Computed values

## K2Be5H12 (space group No. 81)
hybrid DFT (HSE06) results
calculated VBM–CBM gap: 5.34 eV

## Rb2CuIrF6 (space group No. 225)
hybrid DFT (HSE06) results
calculated VBM–CBM gap: 2.43 eV

## In2GaAsSb2 (space group No. 119), constrained to the In2AlAsSb2 lattice
DFT (PBEsol) results
calculated VBM–CBM gap: 0.00 eV

## Ti2NbB6 (space group No. 166)
DFT (PBE) results
calculated VBM–CBM gap: 0.00 eV

## rock-salt CaS (space group Fm-3m)
DFT (r2SCAN) results
calculated VBM–CBM gap: 2.81 eV
measured: band gap = 4.41 eV

## BiInO4 (space group Cmmm)
hybrid DFT (HSE06) results
calculated VBM–CBM gap: 0.73 eV

## Sb2O3 (space group No. 36)
hybrid DFT (HSE06) results
calculated VBM–CBM gap: 3.85 eV
measured: Sb2O3 (senarmontite, Fd-3m): band gap = 4.2 eV

## Na3As-type Li3P
PBE+D3 results
calculated VBM–CBM gap: 0.69 eV

## In5Sn (space group No. 155)
vdW-DF-cx results
calculated VBM–CBM gap: 0.00 eV

## B1 LiCl, (110)-plane biaxial strain: +3%, cell clamped out of plane
TPSS results
calculated VBM–CBM gap: 6.24 eV
measured: unstrained LiCl (rock-salt, Fm-3m): band gap = 9.5 eV (approximate)

## antifluorite Na2S, +1% (001) biaxial strain
HSE06@PBE results
calculated VBM–CBM gap: 3.42 eV

## Li2O2 (space group No. 136)
DFT (r2SCAN) results
calculated VBM–CBM gap: 3.85 eV
measured: Li2O2 (P63/mmc): optical gap = 3.0 eV (powder, 295 K, UV/Vis diffuse reflectance)

## NiBr2, 2D form, constrained to the NiCl2 lattice
DFT (PBEsol) results
calculated VBM–CBM gap: 0.44 eV

## HoIrSi (space group No. 62)
DFT (PBE) results
remark: 4f levels left out
calculated VBM–CBM gap: 0.00 eV

## EuCu3Mn4O12 (space group No. 204)
DFT (r2SCAN) results
calculated VBM–CBM gap: 0.00 eV

## SrMg2As2 (space group No. 164)
PBE0@PBE results
calculated VBM–CBM gap: 2.59 eV

## CaGa3N3 (space group P3m1)
hybrid DFT (HSE06) results
calculated VBM–CBM gap: 2.55 eV

## antifluorite Li2Se (space group No. 225), +1.5% (001) biaxial strain
HSE06@PBE results
calculated VBM–CBM gap: 3.70 eV

## Cs2TlTaS4 (space group No. 39)
r2SCAN+rVV10 results
calculated VBM–CBM gap: 2.99 eV

## GaSb, -3.6% (001) biaxial strain
DFT (r2SCAN) results
calculated VBM–CBM gap: 0.53 eV
measured: unstrained GaSb (zincblende, F-43m): band gap = 0.75 eV (300 K, direct)

## VTaO4 (space group No. 119)
DFT (PBEsol) results
calculated VBM–CBM gap: 0.00 eV

## FeCoPdCu (space group Pmmm), +3% biaxial strain in the (001) plane
LAK results
calculated VBM–CBM gap: 0.00 eV

## NaMgN (space group No. 198)
DFT (r2SCAN) results
calculated VBM–CBM gap: 0.83 eV

## SbOCl (space group No. 12)
hybrid DFT (HSE06) results
calculated VBM–CBM gap: 3.55 eV

## SrLuCuTe3 (space group Cmcm)
DFT (r2SCAN) results
calculated VBM–CBM gap: 0.90 eV

## SrCaPt (space group No. 62)
hybrid DFT (HSE06) results
calculated VBM–CBM gap: 0.00 eV

## RhI3 (space group No. 12)
r2SCAN+rVV10 results
calculated VBM–CBM gap: 1.15 eV
measured: optical gap = 1.2 eV (powder)

## Al3InN4 (space group P-43m)
DFT (PBEsol) results
calculated VBM–CBM gap: 2.34 eV

## BiTeBr (space group No. 156)
hybrid DFT (HSE06) results
calculated VBM–CBM gap: 1.62 eV
measured: optical gap = 0.55 eV (E parallel to c)

## galena (PbS) (space group Fm-3m), -0.5% biaxial strain in the (001) plane
DFT (PBE) results
calculated VBM–CBM gap: 0.47 eV
measured: unstrained PbS (Fm-3m): band gap = 0.4 eV (298 K)

## NaYSe2 (space group No. 166), (0001)-plane biaxial strain: -2.4%, cell clamped out of plane
revPBE results
calculated VBM–CBM gap: 1.80 eV

## Ruddlesden-Popper Ba2SnO4 (space group I4/mmm)
HSE06@PBE results
calculated VBM–CBM gap: 4.40 eV